Calculated properties

## ordered Sc0.25In0.25Al0.5N (No. 115), under biaxial strain of +2.4% in the (001) plane
PET-OMat-S (machine-learned potential) results
volume: 13.1 Å³/atom

## HgKBr3 (No. 221)
vdW-DF3-opt2 results
volume: 34.0 Å³/atom

## ZrNH (P4222)
PBEsol results
volume: 10.8 Å³/atom

## PdPtLa2P2 (No. 187), under biaxial strain of +2% in the (0001) plane
LDA results
volume: 20.5 Å³/atom

## RuIr2 (No. 71)
SevenNet-l3i5 (machine-learned potential) results
volume: 14.3 Å³/atom

## AlZn2AgLa4 (No. 12)
r2SCAN results
volume: 27.2 Å³/atom

## VRb2I3F (No. 71)
HSE06 results
volume: 34.6 Å³/atom

## BaNH11B2 (No. 62)
r2SCAN results
volume: 9.8 Å³/atom

## NbCu3O4 (No. 197)
r2SCAN results
volume: 13.3 Å³/atom

## ordered PbSnTe0.5S0.5Se (No. 8), m/n superlattice, m = 2, n = 2
r²SCAN+rVV10 results
volume: 28.7 Å³/atom

## rock salt ZnS (No. 225)
PET-OMAD-S (machine-learned potential) results
volume: 15.8 Å³/atom
observed: ZnS (16-layer polytype, P63mc): volume 19.78 Å³/atom (diffraction)

## SnP (No. 166)
LDA results
volume: 25.2 Å³/atom

## AuPdTi6 (No. 210)
r2SCAN results
volume: 16.3 Å³/atom

## SnNiSb (No. 31)
r2SCAN results
volume: 20.8 Å³/atom

## ordered Mg0.5Cd0.25Hg0.25Te (No. 156)
LDA results
volume: 32.6 Å³/atom

## Sn3In5Pt4Rh2 (No. 6)
PBEsol results
volume: 20.5 Å³/atom